Calculated properties

We ran DFT (r2SCAN) on La10PN (P2/m) and found that its incompressibility is 28 GPa. We ran r2SCAN with HSE06's shift on amorphous As50Se34Te16 (remark: a learned potential made the glass) and found that its refractive index at 1550 nm is 3.303. We ran DFT (PBEsol) on the (11-20) surface of Ir3Co4 (R3m) (5.2 Å film) and found that its surface energy γ is 3.0 J/m^2. We ran r2SCAN+U on monoclinic potassium chromium trifluoride (remark: without LO-TO splitting) and found that its maximum zone-center phonon frequency (no LO-TO splitting) is 509 cm^-1. We ran DD-RSH-CAM on N vacancy in CdGeN2 (Pna21) (site 4a at 0.11 0.16 0.42) and found that its ε(3+/+) − Ev is 1.04 eV, its Ec − ε(3+/+) is 1.49 eV, its ε(+/0) − Ev is 2.51 eV and its Ec − ε(+/0) is 0.02 eV. We ran DFT (r2SCAN) on SrSnB2S6 (R-3) and found that its shear modulus G is 21.3 GPa, its modulus of elasticity in tension is 56.1 GPa, its Poisson's ratio σ is 0.32, its density is 3.08 g/cm^3, its bulk modulus is 49.0 GPa and its elastic anisotropy index Aᵁ is 1.4. When LaBi2Cu2O4Se2 (I4/mmm) is calculated with r2SCAN+rVV10, the imaginary dielectric function ε2 (interband only) at 0.5 eV is 21, the imaginary dielectric function ε2 (interband only) at 0.75 eV is 1.0, the imaginary dielectric function ε2 (interband only) at 1 eV is 0.32, the imaginary dielectric function ε2 (interband only) at 1.25 eV is 0.45, the imaginary dielectric function ε2 (interband only) at 1.5 eV is 0.59 and the imaginary dielectric function ε2 (interband only) at 2 eV is 2.3. We ran DFT (r2SCAN) on the (011) surface of Ni2RhS4 (Imma) (ending in half a plane of Ni2Rh over 4 S) and found that its work function φ is 5.7 eV. We ran r2SCAN+rVV10 on Ba3Pb2(BO3)3Cl (C222_1) and found that its incompressibility is 60 GPa. We ran r2SCAN+rVV10 on SrTiO3 (100) with a MgF2 (110) overlayer and found that its separation work is 0.83 J/m^2, its minimum interfacial distance is 1.99 Å and its potential step due to the interface dipole is 0.77 eV. When V2Te2O9 (Fdd2) is calculated with hybrid DFT (HSE06), the calculated band gap is 3.6 eV. In the lab, V2Te2O9 (Fdd2) shows a band gap of 2.0 eV (single crystal, absorption edge). We ran DFT (r2SCAN) on an As-for-Te substitution in NaAu3TiTe4 (P-43m) (1 in 16) and found that its cell length a is 6.462 Å, its average nearest-neighbor distance at the 5-coordinate dopant site is 2.554 Å and its change in cell volume per atom is -1.059 %. We ran PET-OMAD-S (machine-learned potential) on Ga7Al3 (C2/m) (remark: doubtful: it relaxed to a cell whose proportions differ from the given one's by over 8%) and found that its volume per atom is 17 Å³ per atom. We ran r2SCAN+D3(BJ)-ATM on Be2PN3 (Cmc2_1) (+1.5% uniaxial strain along [001], other dimensions held) and found that its calculated direct band gap is 5.702 eV. We ran r2SCAN + spin-orbit coupling on positive charge carriers (holes) in Zn2OSe (I-42d) (remark: The undoped crystal's own electrons and holes change the coefficient by 10 μV/K or more up to 10¹⁸ per cm³ at 900 K, and the second set's often at heavier doping and lower temperature too. Those values hang on the gap, and on giving electrons and holes the same relaxation time. r2SCAN usually makes a gap too narrow. HSE06 gives these bands a gap of 1.80 eV) and found that its peak relaxation-time-normalized power factor at 300 K is 13 ×10¹⁰ W/(m K² s), its peak relaxation-time-normalized power factor at 600 K is 31 ×10¹⁰ W/(m K² s) and its peak relaxation-time-normalized power factor at 900 K is 45 ×10¹⁰ W/(m K² s). When SrMg3Pd2 (P6/mmm) is calculated with DFT (PBEsol), the lowest Γ-point phonon frequency excluding acoustic modes (imaginary reported as negative) is 73.01 cm^-1. When the (001) face of SrPd2GaAl (P4/nmm) (a half-occupied layer of Sr termination above Al) is calculated with DFT (r2SCAN), the work function φ is 2.5 eV. When NaFe2Mo3O12 (P-1) is calculated with r2SCAN+U, the energy above the convex hull is 5 meV/atom and the density is 3.89 g/cm^3. We ran DFT (r2SCAN) on LaNi5Sn (P6_3/mmc) and found that its density of states at the Fermi level with spin-orbit coupling is 0.70 per eV per atom. We ran r2SCAN with HSE06 band edges on NiAl/InAs (001) (remark: this method failed a lab check: a barrier's change between two contacts on one III–V crystal; this method failed a lab check: a barrier's change between two nitrides or other such compounds on Si or Ge) and found that its n-type barrier height is -0.35 eV and its p-type barrier height is 0.60 eV. When WCo3Ni4 (I4/mmm) is calculated with DFT (r2SCAN), the volume per atom is 11 Å³ per atom. When In4AsPBi2 (I-4) is calculated with rev-vdW-DF2, the E_form is 0.0 eV/atom. We ran hybrid DFT (HSE06) on ZrPt5Co2 (I4/mmm) (no spin) and found that its calculated band gap is 0.0 eV. When Sr2SeS (R-3m) is calculated with r2SCAN+rVV10, the aa component of the lattice thermal conductivity tensor at 300 K (BTE with r2SCAN force constants) is 8.29 W m⁻¹ K⁻¹, the b-axis lattice thermal conductivity at 300 K from the Boltzmann transport equation with r2SCAN is 8.29 W m⁻¹ K⁻¹, the lattice contribution to the c-axis thermal conductivity at 300 K from Boltzmann transport theory at the r2SCAN level is 8.53 W m⁻¹ K⁻¹, the r2SCAN BTE mean free path Λ50 at 50% thermal conductivity accumulation at 300 K is 35.7 nm, the directionally averaged lattice thermal conductivity κl at 300 K for a monoisotopic composition (Peierls–Boltzmann equation, r2SCAN) is 8.55 W m⁻¹ K⁻¹ and the proportion of heat-carrying phonon scattering due to four-phonon interactions in an r2SCAN BTE calculation at 300 K is 9.6 %.